Experiments find that YCo5 (P6/mmm, 6 atoms per cell, diffraction) has a cell volume of 83 Å³.
Experiments find that Ag2Hg2Te3O12 (P21/c, Z = 2, 295 K, diffraction) has a cell volume of 520 Å³.
Experiments find that CaMoO4 (scheelite, I41/a, Z = 4, powder, 1273 K, HT-XRD Rietveld) has a cell volume of 328 Å³.
Experiments find that Sc6TeO12 (rhombohedral, R-3, hexagonal axes, Z = 3, 298 K, powder XRD) has a cell volume of 646 Å³.
Experiment gives TaC (Fm-3m, Z = 4) a cell volume of 88 Å³.
Experiment gives MnI2 (CdI2 type, P-3m1, 3 atoms per cell, 298 K) a cell volume of 102 Å³.
Experiment gives Ca3La3B5O15 (P63mc, 52 atoms per cell, diffraction) a cell volume of 616 Å³.
Experiment gives CuH9C6N2ClO4 (P-1, Z = 2, 296 K, diffraction) a cell volume of 460 Å³.
Experiments find that Tl(CuS)2 (I4/mmm, Z = 2, diffraction) has a cell volume of 191 Å³.
Experiment gives Ag3PO4 (cubic, P-43n, Z = 2, X-ray diffraction) a cell volume of 216 Å³.
Experiments find that Pb (Fm-3m, 4 atoms per cell, 298 K, bulk) has a cell volume of 121 Å³.
Experiment gives NdNi2Ge2 (I4/mmm, 10 atoms per cell, powder X-ray diffraction) a cell volume of 167 Å³.
Experiments find that MgGeF6 (LiSbF6 type, R-3, hexagonal axes, Z = 3) has a cell volume of 293 Å³.
Experiments find that EuGa2Al2 (I4/mmm, Z = 2, single crystal, 298 K, synchrotron single-crystal X-ray diffraction) has a cell volume of 206 Å³.
Experiments find that RbDyS2 (R-3m, hexagonal axes, 12 atoms per cell, 293 K, diffraction) has a cell volume of 327 Å³.
Experiments find that In6S7 (P21/m, Z = 2, diffraction) has a cell volume of 594 Å³.